First-principles data

[DFT (r2SCAN)] Ta₃Ca₂Na₂O₁₀ (No. 139): calculated band gap with spin-orbit coupling = 0.00 eV
[r²SCAN+rVV10] Sn₂InCoTe (No. 123): calculated band gap with spin-orbit coupling = 0.00 eV
[r²SCANh] Zn₄HgSi₅As₁₀ (No. 5): calculated band gap with spin-orbit coupling = 1.83 eV, density = 5.14 g/cm³, energy above competing phases = 10 meV/atom
[hybrid DFT (HSE06)] Zn₀.₆₂₉Hg₀.₃₇₁Te (No. 216), randomly substituted solid solution: calculated band gap with spin-orbit coupling = 1.05 eV, calculated gap bowing = 0.51 eV
[DFT (r2SCAN)] AuZn₄LiSi₄F₃₀ (No. 2): calculated band gap with spin-orbit coupling = 2.13 eV
[DFT (r2SCAN)] AlZnNiHf (No. 216): calculated band gap with spin-orbit coupling = 0.00 eV
[DFT (r2SCAN)] OsAcSrO₆ (No. 163): calculated band gap with spin-orbit coupling = 0.00 eV
[DFT (r2SCAN)] η-carbide-type Ir₂Ti₄O: calculated band gap with spin-orbit coupling = 0.00 eV; vs expt.: band gap = 0 eV (metallic, no gap)
[DFT (r2SCAN)] GaPtLu (No. 62): calculated band gap with spin-orbit coupling = 0.00 eV
[DFT (r2SCAN)] Pt₂Co₂GeSi (No. 99): calculated band gap with spin-orbit coupling = 0.00 eV
[hybrid DFT (HSE06)] TaY₃N₄ (No. 65): calculated band gap with spin-orbit coupling = 0.00 eV
[hybrid DFT (HSE06)] telluronevskite (Bi₃TeSe₂): calculated band gap with spin-orbit coupling = 0.00 eV